Calculated properties

Sn$_5$GeSi$_4$C$_2$ (Cm), biaxially strained by -1% in the (001) plane / r2SCAN / lowest zone-center optical phonon frequency (negative if imaginary) 61.97 1/cm
KPtAtO$_6$ (P312) / r2SCAN shifted to the HSE06 gap / RI (long-wavelength limit) 2.33 / high-frequency dielectric constant 5.42 / index of refraction at 589 nm 3.01 / optical anisotropy Δn in the long-wavelength limit 0.559 / optical birefringence at 589 nm 1.363 / optical absorption edge at 1 μm⁻¹ (direct transitions only) 2.34 eV
BaMg$_2$Bi$_2$ (P$\bar{3}$m1), free carriers (electrons) / r2SCAN + spin-orbit coupling (remark: The undoped crystal's own electrons and holes change the coefficient by 10 μV/K or more up to 10¹⁸ per cm³ at 600 K and up to 10¹⁹ at 900 K, and the second set's often at heavier doping and lower temperature too. Those values hang on the gap, and on giving electrons and holes the same relaxation time. r2SCAN usually makes a gap too narrow. HSE06 gives these bands a gap of 0.50 eV) / Seebeck coefficient at 900 K and a carrier concentration of 1e+18 cm⁻³ -91 uV/K / Seebeck coefficient at 900 K and a carrier concentration of 1e+19 cm⁻³ -370 uV/K / Seebeck coefficient at 900 K and a carrier concentration of 1e+20 cm⁻³ -279 uV/K / Seebeck coefficient at 900 K and a carrier concentration of 1e+21 cm⁻³ -109 uV/K
amorphous AlHfO (atomic ratio Al:Hf:O = 25:12.5:62.5), substitutional C on the O site, averaged over sites / HSE06 (remark: this method missed its lab check; a learned potential made the glass; only 2 of 6 sites gave a value) / vertical transition level (0 → -1) relative to the valence band maximum 5.48 eV / vertical charge transition level below the CBM, charge 0 to -1 0.38 eV
Tl2TeO2F4 (C2/m) / r2SCAN+rVV10 / electron effective mass along a direction 24° from the reciprocal axis c* 0.66 m_e / effective electron mass m*$_e$ (∥ [10$\bar{1}$]) 0.74 m_e / electron effective mass m$_e$* along the b direction 3.1 m_e
In$_5$Ge (Cmmm) / HSE06 (remark: doubtful: it relaxed to a cell whose proportions differ from the given one's by over 8%) / ΔE$_f$ 0.10 eV atom⁻¹
cobalt pentlandite (Co$_9$S$_8$) / r2SCAN / interband part of Im ε(ω) at a photon energy of 3 eV 13 / interband part of Im ε(ω) at a photon energy of 5 eV 1.7
NaBa$_3$Pu$_2$O$_9$ (Cm) / r2SCAN shifted to the HSE06 gap / refractive index for 589 nm light polarised at an angle of 31° to the a-axis 2.13 / refractive index along the b axis at 589 nm 2.13 / refractive index at 32° from [001] at a wavelength of 589 nm 2.24
Nb2Mn3Ni (P63/mmc) / r2SCAN + spin-orbit coupling / magnetocrystalline anisotropy energy per unit volume 1.35 MJ/m³
Hf3Ti3N5 (C2/m) / r2SCAN / modulus of rigidity 124 GPa / elastic modulus (E) 315 GPa
Mg$_2$Zn$_3$S$_5$ (R3m) / HSE06 / calculated band-gap energy 3.58 eV
Al2SbAs (P-4m2), at 600 K / r2SCAN+rVV10 / lattice thermal conductivity 21 W/mK / κ$_L$ (isotopically pure) 21 W/mK / polycrystalline lattice thermal conductivity (100 nm grain size) 9.6 W/mK / phonon thermal diffusivity 13 mm²/s / constant-volume volumetric heat capacity ρc_v 1.56 MJ/(m³ K) / C$_v$-weighted anharmonic phonon linewidth as % of frequency 0.72
BaAuSF (Cmme), small electron polaron / r2SCAN / polaron stabilization energy 0.08 eV / depth of the level below the bottom of the conduction band 1.05 eV / strain energy of the distorted lattice 0.97 eV
CuBiOTe (P4/nmm), +0.75% [100] uniaxial strain / PET-MAD-S 1.6 (machine-learned potential) / lowest zone-center optical phonon frequency (negative if imaginary) 36.88 1/cm
TlLa$_2$NbW$_2$O$_{12}$ (C2/c), temperature: 300 / r2SCAN / κ$_{ph}$ ∥ c (300 K, BTE, r2SCAN) 0.92 W/mK
HfTiW$_4$ (F$\bar{4}$3m), gap: HSE06 / an index that was given by hand (remark: with an index that was given by hand) / best focus (BF) difference between two pitches on the photomask 14.3 nm / film thickness required to reach an optical density of 3 at 193 nm 42 nm / image contrast of the mask's dense lines 91.4 % / 193 nm refractive index (RI) of the film 0.90 / extinction coefficient κ of the film at a wavelength of 193 nm 2.68
Ga$_2$Al$_2$GeO$_8$ (C2/m) / r2SCAN / rms displacement of Ga along the a axis at 298 K 0.060 Å / RMS atomic displacement (Ga, b axis, 298 K) 0.056 Å / square root of the c-axis mean-square displacement (MSD) of Ga at 298 K 0.059 Å / rms displacement of Al along the a axis at 298 K 0.060 Å / RMS atomic displacement (Al, b axis, 298 K) 0.055 Å / square root of the c-axis mean-square displacement (MSD) of Al at 298 K 0.060 Å
largely disordered Zn3La on amorphous ZrO2 / r2SCAN with HSE06 band edges (remark: a learned potential made the glass; doubtful) / p-type barrier height 4.377 eV
CuGeF$_6$ (P$\bar{3}$) / r2SCAN (remark: doubtful) / calculated band-gap energy 0.00 eV
γ-MnP$_4$ / r2SCAN shifted to the HSE06 gap / calculated absorption onset relative to the band gap 0.23 eV / optical absorption edge at 10 μm⁻¹ (direct transitions only) 2.30 eV / direct contribution to the absorption coefficient at 589 nm 8.3 per μm / ideal solar cell efficiency for a 0.5 μm thick absorber with direct absorption only 22.2 %
AgCuSc$_2$O$_4$ (P$\bar{6}$m2) / r2SCAN (remark: signs depend on the cell's orientation) / piezoelectric charge constant (d$_{22}$) -0.2 pC/N
Zn$_2$Ga$_8$Al (C2/m) / r2SCAN / bulk resistivity times mean free path along the axis where the product is largest 17.4 ×10⁻¹⁶ Ω m²
Ca2(Se2O5)(SeO3) (P-1), electrons / r2SCAN + spin-orbit coupling / Seebeck coefficient at 600 K and a carrier concentration of 1e+18 cm⁻³ -712 uV/K / Seebeck coefficient at 600 K and a carrier concentration of 1e+19 cm⁻³ -513 uV/K / Seebeck coefficient at 600 K and a carrier concentration of 1e+20 cm⁻³ -315 uV/K / Seebeck coefficient at 600 K and a carrier concentration of 1e+21 cm⁻³ -114 uV/K
BaSrPb$_2$O$_6$ (Fm$\bar{3}$m) / r2SCAN / magnetic moment per atom 0.00 Bohr magnetons per atom
Sr2Nb2O7 (Cmcm), holes / r2SCAN + spin-orbit coupling / maximum PF/τ at 300 K 12 ×10¹⁰ W/(m K² s) / maximum PF/τ at 600 K 24 ×10¹⁰ W/(m K² s) / maximum PF/τ at 900 K 32 ×10¹⁰ W/(m K² s)
SnSbBS$_4$ (P2$_1$), free carriers (electrons) / HSE06 + spin-orbit coupling / Seebeck coefficient at 300 K and a carrier concentration of 1e+18 cm⁻³ -482 uV/K / Seebeck coefficient at 300 K and a carrier concentration of 1e+19 cm⁻³ -290 uV/K / Seebeck coefficient at 300 K and a carrier concentration of 1e+20 cm⁻³ -133 uV/K / Seebeck coefficient at 300 K and a carrier concentration of 1e+21 cm⁻³ -56 uV/K
ZnZrNb2O8 (C2/c) / HSE06 / static dielectric constant κ 26.2
LaZr2Ru2 (I4/mmm) / vdW-DF (remark: doubtful) / density of states within about 0.2 eV of the Fermi energy 0.955 states/eV per atom
W6Fe6C (Fd-3m) / r2SCAN / calculated band-gap energy 0.00 eV
C$_{20}$H$_{13}$Br$_2$P (P$\bar{1}$) / HSE06+D3 / length of lattice vector a 9.489 Å / lattice parameter b 10.08 Å / lattice parameter c 10.66 Å / ρ 1.721 g/cm^3 / mean NN distance 1.205 Å [experiment: a = 9.481, b = 10.101, c = 10.694 Å (single crystal, 170 K, single-crystal X-ray diffraction, on the paper's own axes)]
Co$_6$Be$_7$Al$_3$ (P4/mmm) / r2SCAN / ρ 5.46 g/cm^3 / energy relative to competing phases 53 meV/atom / energy of cohesion 4.39 eV atom⁻¹ / density of states at the Fermi level 0.24 per eV per atom
La5AgTe8 (I-4) / r2SCAN+rVV10 (remark: has imaginary modes; without LO-TO splitting) / highest phonon wavenumber at q = 0 (without LO–TO splitting) 140 1/cm